Calculated properties

layered perovskite Nd2Ti2O7 by DD-r2SCANH (remark: 4f levels left out) => calculated energy gap 5.12 eV
Rb3ScP2 [Ibam] by DFT-r2SCAN => calculated energy gap 1.10 eV
RbLa2AsS2 [P-3m1] by DFT-HSE06 => calculated energy gap 1.59 eV
AuIn2 [Fm-3m], under biaxial strain of -3% in the (001) plane by PBEsol+D3(BJ) => calculated energy gap 0.00 eV; vs expt.: unstrained AuIn2 (Fm-3m): band gap 0 eV (a metal, no gap)
CsCdP7 [P321] by DFT-HSE06 => calculated energy gap 2.80 eV
BaAl2HfO6 [I-42m] by HSE06@PBE => calculated energy gap 5.14 eV
Ac3ScTe6 [R-3c] by DFT-HSE06 => calculated energy gap 1.49 eV
GaAl2N3 [P3m1] by DFT (LDA) => calculated energy gap 3.01 eV; vs expt.: GaAl2N3 (alloy, P63mc): band gap 4.87 eV (film, optical transmittance and reflectance)
HgCdGeTe4 [I-4] by DFT-HSE06 => calculated energy gap 1.14 eV
CaHSeI [Pnma] by r2SCAN+rVV10 => calculated energy gap 4.01 eV
LaAuGe [P63mc], +1.6% uniaxial strain along [0001] by DFT-r2SCAN => calculated energy gap 0.00 eV
L10 PdZn, uniaxial strain ∥ [001]: +1.6% by PBE+SOC => calculated energy gap 0.00 eV
RuMo [R-3m] by DFT-r2SCAN => calculated energy gap 0.00 eV; vs expt.: Mo0.5Ru0.5 (alloy): band gap 0 eV (a metal, no gap)
TlCl [Pm-3m] by r2SCANh => calculated energy gap 3.02 eV; vs expt.: band gap 3.2 eV (cubic)
CaPtO3 [Cmcm] by DFT-HSE06 => calculated energy gap 3.17 eV
TiNb [P2_1/m] by DFT-r2SCAN => calculated energy gap 0.00 eV